With GGA-PBE, we obtain for rhombohedral In₂NSb (space group R3m, No. 160) a density of states within about 0.2 eV of the Fermi level of 0.324 states/eV per atom. Calculations on a neutral B vacancy in Ga3BP3Sb (space group P3m1) (32-atom cell) with GGA-PBEsol yield a mean outward shift of the defect site's first shell of neighbours of -0.203 Å and a largest shift of a host atom of 1.629 Å. With r²SCAN+U, we obtain for CoRhF6 (space group P-1) a formation energy of -2.0 eV/atom. With GGA-PBEsol, we obtain for rhombohedral YKS₂ (space group R3̄m, No. 166) a calculated band gap of 2.2 eV. As measured, YKS2 (R-3m) has a band gap of 4.01 eV (doped, band edge in photoluminescence excitation). With r²SCAN, we obtain for orthorhombic FeNa₅O₃ (space group Cmc2₁, No. 36) a net magnetic moment of 0.0 μB/atom. With a study of an altermagnet's splitting in HSE06 (with r²SCAN+U's k-mesh correction), we obtain for orthorhombic FeSeO₄ (space group Cmcm, No. 63) a mean altermagnetic splitting in HSE06 of 0.007 eV. With r²SCAN+rVV10, we obtain for hexagonal ScAgSe₂ (space group P6₃mc, No. 186) a net magnetic moment of 0.0 μB/atom. Calculations on hexagonal SnIn₂Au (space group P6̄m2, No. 187) (on the lattice of AuAg2Sn) with GGA-PBEsol yield a calculated band gap of 0.0 eV. With PBE0, we obtain for monoclinic SrGeB₂O₆ (space group P2₁/c, No. 14) a calculated band gap of 7.2 eV. Calculations on a (010)-oriented surface of monoclinic Ga₂AsP (space group Cm, No. 8) (11.7 Å film) with GGA-PBE yield a surface electron affinity of 3.9 eV. With PET-OMat-S (machine-learned potential), we obtain for antiperovskite La3InN (space group Pm-3m) a volume of 27 Å³/atom. As measured, it has a volume of 26.96 Å³/atom (diffraction). Calculations on 10^18.7 cm⁻³ Mg-doped CuGaSe₂ from growth at 800 °C, Cu share 1 and anion share 1 with VASP (PBEsol with hybrid band edges) yield a log10 of the holes per cm³ of 18.26, an acceptor level of 0.0408 eV and a log10 of the compensating charge per cm³ of 20.28. With r²SCAN+rVV10, we obtain for anti-Ruddlesden-Popper Ca4Sb2O (space group I4/mmm) a density of 3.95 g/cm³, an energy above competing phases of -74 meV/atom and a cohesive energy of 4.35 eV/atom. Calculations on cubic WF₃ (space group Pm3̄m, No. 221) with HSE06+D3 yield a volume of 17 Å³/atom. With HSE, we obtain for BiTiBO5 (space group P21/c) a calculated least direct gap of 4.19 eV and a calculated band gap with spin-orbit coupling of 3.88 eV. Calculations on InAs with 47% GaAs, doped with 10^18.5 cm⁻³ Zn, grown at 850 °C with anion share 1 and 10^−1 bar of hydrogen, annealed at 400 °C with our DFT code (r²SCAN) yield a log10 of the holes per cm³ of 18.49, a log10 of the compensating charge per cm³ of 16.97, a log10 of the solubility per cm³ of 20.14 and a supersaturation of -0.627 eV. Calculations on orthorhombic NbCu₃Te₂Se₂ (space group Cmm2, No. 35) with r²SCAN yield a density of 5.88 g/cm³, an energy above competing phases of 2 meV/atom and a cohesive energy of 3.95 eV/atom. With a study of an altermagnet's splitting in HSE06 (with r²SCAN+rVV10's k-mesh correction), we obtain for monoclinic ReCl₄ (space group C2, No. 5) a mean altermagnetic splitting in HSE06 of 0.051 eV. Calculations on tetragonal CrSrO₂ (space group P4/mmm, No. 123) (gap: own, wavelength: 589, thickness: 500) with r²SCAN+U+rVV10 with independent particles and r²SCAN+U+rVV10's gap, where absorption reaches 1 per μm (remark: by direct transitions alone, 0.58 eV above the indirect gap) yield a photon energy at which absorption reaches 1 per μm of 1.57 eV. With r²SCAN, we obtain for orthorhombic ZnPdYb (space group Pnma, No. 62) a density of 9.92 g/cm³, an energy above competing phases of -34 meV/atom, a cohesive energy of 3.27 eV/atom and a states at Fermi level of 0.66 per eV per atom. With r²SCAN, we obtain for rhombohedral TiAlLaBaO₆ (space group R3m, No. 160) a shear modulus of 117 GPa and a Young's modulus of 291 GPa. With GGA-PBEsol, we obtain for NaCl-type LiI (at 0.5 GPa) a calculated band gap of 4.3 eV. Experiment gives LiI (Fm-3m) at ambient pressure a band gap of 5.9 eV. With HSE, we obtain for monoclinic ZnNa₂SiS₄ (space group C2, No. 5) a calculated least direct gap of 4.39 eV. With GGA-PBEsol, we obtain for rhombohedral Ta₂ZrC₂ (space group R3̄m, No. 166) a phonon-limited resistivity at 300 K along the best direction of 14.07 μΩ cm, a ratio of the highest to the lowest resistivity by direction of 1.11, a phonon-limited resistivity at 77 K by Ziman's formula of 1.53 μΩ cm, a rise of the phonon-limited resistivity with temperature at 300 K of 0.46 % per K, a Drude lifetime of the electrons at 300 K of 24.3 fs and a plasma energy in PBEsol of 3.72 eV.